DFT results

## C₂NTaZr₂ (P3m1)
GGA-PBE results
remark: doubtful: it includes the strain energy of another functional's geometry
energy of formation: -1.15 eV/atom

## CaInPt (Pnma)
GGA-PBE results
density: 8.44 g/cm³
energy above competing phases: -29 meV/atom
cohesive energy: 4.08 eV/atom
states at Fermi level: 0.46 per eV per atom

## tungsten disulfide, isolated sheet, 2L, parallel orientation, S eclipsing S
LDA results
binding energy of the two layers: 0.075 J/m²

## body-centered cubic rubidium, under biaxial strain of -1.6% in the (001) plane
r²SCAN results
calculated band gap: 0.00 eV
measured: unstrained Rb (Im-3m): band gap 0 eV (a metal, no gap)

## NbSeTe₃W, isolated sheet
MACE-MPA-0 (machine-learned potential) results
energy of formation: -0.38 eV/atom

## Mo₂S₃Se (P2₁/m), isolated sheet, 3-layer slab
optB88-vdW results
remark: doubtful
mean electron mass: 0.63 m_e

## MgP₂Sn₂ (R3̄m)
HSE06+D3 results
net moment: 0.00 μB/atom

## AlN₈Sc₇ (Cmmm), neutral vacant Sc site (Va_Sc) (site 2 of 3), 32-atom simulation cell, with respect to the elemental phases
r²SCAN results
remark: doubtful: it includes the strain energy of another functional's geometry
defect formation energy: 9.86 eV

## Co₂Fe₂NiPt (010) (Amm2), 3.6 Å thick film
GGA-PBEsol results
mean distance to the nearest neighbour: 2.411 Å
distance between the film's outermost nuclei: 2.280 Å
shortest distance between two atoms: 2.378 Å

## H₃Sc₂ (Pn3̄m)
GGA-PBEsol results
phonon-limited resistivity at 300 K: 37.4 μΩ cm

## Mg2CdMoO6 (R3)
r²SCAN results
density: 5.18 g/cm³
energy above competing phases: 52 meV/atom
cohesive energy: 5.01 eV/atom

## AlF₃HK (Cm)
r²SCAN, static, by perturbation theory results
powder-averaged static d: 0.53 pm/V
largest static d for like polarisations: 0.96 pm/V